At the r2SCAN, from the optical spectrum level, Zr2SnC MAX phase shows an intraband plasma frequency of 4.89 eV.
At the r2SCAN+rVV10 level, HAlO2 in Pmn21 (+1.5% biaxial strain in the (001) plane) (remark: doubtful) shows a harmonic mean of the directional hole effective masses of 1.159 m_0.
At the r2SCAN+rVV10 level, orthorhombic Eu4BrCl6F in Pmn21 shows a D_calc of 5.41 g/cm^3, a formation energy with respect to competing phases of 34 meV atom⁻¹ and a cohesive energy (E_coh) of 4.59 eV per atom.
At the r²SCAN level, hexagonal Li2Pt in P6/mmm shows a theoretical band gap of 0.00 eV.
At the r2SCAN+rVV10 level, orthorhombic MoO2Cl2 in Cmc21 shows a D_calc of 3.24 g/cm^3, a formation energy with respect to competing phases of -38 meV atom⁻¹ and a cohesive energy (E_coh) of 4.53 eV per atom. In experiments on MoO2Cl2 (phase not stated), the density is 3.31 g/cm³ (290 K).
According to GGA-PBEsol, the (001) surface of diamond-cubic Ge in Fd-3m (8.5 Å film, hydrogen-capped) has a surface electron affinity (EA) of 3.60 eV.
At the PBE+SOC level, trigonal YScInN3 in P3m1 (remark: doubtful) shows a harmonic mean of the directional hole effective masses of 0.423 m_0.
At the PET-OMAD-S (machine-learned potential) level, rhombohedral MgLu in R-3m shows an incompressibility of 47 GPa.
At the DFT-LDA level, orthorhombic MgZnSe2 in Pmc21 (1/1 SL) shows a harmonic mean of the directional hole effective masses of 0.367 m_0.
At the r2SCAN level, WS2–MoS2 mixed crystal with 25% MoS2 and Nb impurities at a density of 10^20.5 cm⁻³ (growth conditions: 1100 °C, anion share 0.85) shows a log10 of the p-type carrier density in 1/cm³ of 20.50, an acceptor ionization energy of 0.107 eV and a supersaturation expressed as a chemical potential difference of -0.285 eV.
According to r²SCAN, U2As3Se in P4mm has a total magnetic moment per atom of 0.00 Bohr magnetons per atom.
According to GGA-PBEsol, trigonal InAuPdSb in P3m1 (with the lattice vectors of InAuCuSb) has a ρ_ab (phonon-limited, 300 K) of 12.49 μΩ-cm, a c-axis electron-phonon resistivity at 300 K of 29.39 μΩ-cm, a λ_ep of 0.488 and an electronic mean free path ℓ at 300 K of 8.278 nm.
According to r2SCAN+rVV10, Ra3PtI4 in P63/m has a formation energy of -1.65 eV per atom.
According to r2SCAN+rVV10, galena (PbS) has a V/N of 26.2 Å^3/atom. Experimentally, it has a volume of 25.86 Å³/atom (120 K, diffraction).
According to GGA-PBEsol, rhombohedral YSc2Al2N5 in R-3m has a theoretical E_g^dir of 1.334 eV.
According to r2SCAN+rVV10, monoclinic In2HSe3I in Cm has a cohesive energy (E_coh) of 2.92 eV per atom.
At the r²SCAN level, monoclinic TiFe2NiSi3 in C2/m (NSP calculation) shows a V/N of 12.2 Å^3/atom.
According to r2SCAN+rVV10, monoclinic NbOI2 in C2 has a formation energy of -1.47 eV per atom.
According to GGA-PBEsol, trigonal BaAlSiH in P3m1 (uniaxial [0001] strain of -2.4%) has a V/N of 20.0 Å^3/atom.
At the r²SCAN level, tetragonal CuCr2TeSe2Cl in P41 shows a D_calc of 5.39 g/cm^3, a formation energy with respect to competing phases of 51 meV atom⁻¹ and a cohesive energy (E_coh) of 3.51 eV per atom.
According to r²SCAN, monoclinic CuMn2F6 in P21/c has an energy by which FM order is favored over the best competing order of -2 meV per magnetic atom.
According to r²SCAN, monoclinic Fe5Pd3B in Pm has a D_calc of 8.92 g/cm^3, a formation energy with respect to competing phases of 216 meV atom⁻¹, a cohesive energy (E_coh) of 4.59 eV per atom and a D(E_F) of 0.66 per eV per atom.
According to GLLB-SC, cubic ScAuSi in F-43m has a theoretical E_g^dir of 1.730 eV.
According to PET-OMat-S (machine-learned potential), tetragonal Al2PSb in P-4m2 (uniaxial [100] strain of -2.4%) has a lowest optical-branch frequency at the BZ center (negative for an imaginary mode) of 94.01 cm^-1.
At the r²SCAN level, orthorhombic YPt2Si in Cmcm shows a formation energy of -1.23 eV per atom.
At the r2SCAN+rVV10 level, tetragonal CdIn4I6 in P4/mnc shows a D_calc of 5.66 g/cm^3, a formation energy with respect to competing phases of 3 meV atom⁻¹ and a cohesive energy (E_coh) of 2.45 eV per atom.
At the r²SCAN level, hexagonal TaWB6 in P63/mmc shows a formation energy of -0.39 eV per atom.
At the GGA-PBE level, β-BiF3 (+2% (001) biaxial strain) shows a theoretical band gap of 5.14 eV.
At the r²SCAN level, Y3Sc2Ge3 in Cm shows a formation energy of -0.90 eV per atom.
At the r²SCAN level, Y2PtSi2 in P63/mmc shows a formation energy of -0.97 eV per atom.
According to GGA-PBEsol, monoclinic SnSi3CGe3 in Cm (uniaxial [100] strain of -1%) has a V/N of 19.2 Å^3/atom.
According to r²SCAN, rhombohedral MoB2 has a D_calc of 7.11 g/cm^3, a formation energy with respect to competing phases of -51 meV atom⁻¹ and a D(E_F) of 0.31 per eV per atom. When it is measured, the density is 7.12 g/cm³ (rhomb).